Computed values

CdPdBr5 in C2/c by r2SCAN+rVV10 -> permittivity at 633 nm (ε1) 4.5, permittivity at 633 nm (ε2) 4.7
orthorhombic Ac2 Cu1 Sb1 Se5 in Pnma by r2SCAN+rVV10 -> formation energy -1.45 eV per atom
orthorhombic Pt2 Ru1 Y5 in Pbam by DFT-r2SCAN -> unscreened plasma energy of free electrons 2.10 eV, least unscreened plasma energy over polarisations 1.77 eV, lowest plasmon 12.44 eV, plasmonic quality −ε1/ε2 at 633 nm 0.01, sunlight absorbed by an opaque piece 45 %, daylight through a 10 nm film 30 %
tetragonal Ca1 S2 Sn1 in P4/mmm by optB88-vdW (remark: without LO-TO splitting) -> highest zone-center phonon 214 cm⁻¹
Sc8Zr2MgZn in I4/mmm by MACE-MPA-0 (machine-learned potential) -> lowest optical phonon at the zone centre (negative if imaginary) 73.79 cm⁻¹
BaSrH2Cl2 in P4mm by DFT-r2SCAN -> field gradient Vzz (Ba) -0.81 ×10²¹ V/m², field gradient's asymmetry (Ba) 0.00, quadrupole coupling size (Ba) 4.62 MHz, highest NQR line (Ba) 2.31 MHz, field gradient Vzz (Sr) 0.69 ×10²¹ V/m², field gradient's asymmetry (Sr) 0.00
monoclinic ordered Sn$_{0.5}$Ge$_{0.5}$Se in C2/m, uniaxial strain ε = +2% along [0001] by DFT-PBEsol -> volume 23.9 Å³ per atom
trigonal Mo1 S8 Ti1 W2 in P3m1, -0.8% (0001) biaxial strain by r2SCAN+rVV10 -> strain normal to the (0001) plane 0.339 %
rhombohedral Ge1 N1 Ti6 in R$\bar{3}$m by DFT-r2SCAN -> plasma frequency 2.43 eV, rms Fermi velocity 2.74 ×10⁵ m/s, resistivity times mean free path 24.4 ×10⁻¹⁶ Ω m², lowest plasma frequency 2.12 eV, highest plasma frequency 2.94 eV, resistivity times mean free path along best axis 17.3 ×10⁻¹⁶ Ω m²
AlB2-type ZrB$_{2}$ in P6/mmm by r2SCAN+rVV10 -> elastic constant C33 446 GPa, elastic constant C44 260 GPa, elastic constant C66 264 GPa; vs observed: C33 436 GPa (hexagonal), C44 247.5 GPa (single crystal, 300 K), C66 255.4 GPa (single crystal, 300 K, rectangular parallelepiped resonance)
Fr2(OH)Cl in P21/m by r2SCAN+rVV10 shifted to the HSE06 gap -> onset of direct absorption at 1 per μm 4.94 eV, calculated onset above band gap 0.44 eV, onset of direct absorption at 10 per μm 6.18 eV, direct absorption at 589 nm 0.00 per μm, efficiency of an ideal solar cell 0.5 μm thick by direct absorption 0.0 %
rhombohedral Ag1 F12 Na6 in R$\bar{3}$ by DFT-r2SCAN -> magnetic moment 0.26 μB per atom
orthorhombic Co1 Ga1 Mn2 in Imm2 by DFT-r2SCAN -> volume 13.1 Å³ per atom
monoclinic Al1 Mg3 Zn1 in C2/m by DFT-r2SCAN -> shear modulus 18.6 GPa, Young's modulus 49.7 GPa, Poisson ratio 0.33, density 2.76 g/cm³, hydrostatic bulk modulus 49.6 GPa
tetragonal Co1 Hf4 P1(001) in P4/mcc, terminated by half a plane of CoP over 4 Hf by DFT-r2SCAN -> surface energy 2.00 J/m²
Se4I4Br3Cl in P1 by rVV10 (remark: doubtful) -> hole mass (harmonic mean over directions) 0.798 m_e
TlPbTeCl in R3m by DFT-PBEsol (remark: doubtful) -> static dielectric constant 34.1
SrTiTaIr2 in I-4m2 by DFT-r2SCAN -> quadrupole coupling size (Ti) 30.0 MHz, highest NQR line (Ti) 6.43 MHz, field gradient Vzz (Ta) 23.2 ×10²¹ V/m², field gradient's asymmetry (Ta) 0.00, quadrupole coupling size (Ta) 1781 MHz, highest NQR line (Ta) 382 MHz
orthorhombic Bi16 Mg7 O48 Tl1(100) in Fmmm by DFT-PBEsol -> surface energy 0.89 J/m²
orthorhombic O13 Re2 S2 in Pba2 by r2SCAN+rVV10 -> density 4.54 g/cm³, energy above competing phases -54 meV/atom, cohesive energy 4.96 eV/atom
tetragonal Be2 Ta2 W1 in P4/mbm by DFT-r2SCAN -> volume 13.5 Å³ per atom
cubic BaZrO$_{3}$ in Pm$\bar{3}$m by BLYP -> static dielectric constant 86.0; vs observed: static permittivity 43 (ceramic, at 1 MHz)
monoclinic Al2 As4 Ca3 in C2/c, aluminum on the arsenic site, Wyckoff position 8f (0.11, 0.33, 0.48) by DFT-HSE06 -> transition level above valence band (-1/-2) 1.17 eV, transition level below conduction band (-1/-2) 0.56 eV
monoclinic Cu1 Mg1 Mn3 O8 in C2/m by r2SCAN+U -> field gradient Vzz (Cu) -1.96 ×10²¹ V/m², field gradient's asymmetry (Cu) 0.75, quadrupole coupling size (Cu) 10.5 MHz, highest NQR line (Cu) 5.70 MHz, field gradient Vzz (Mg) -1.45 ×10²¹ V/m², field gradient's asymmetry (Mg) 0.04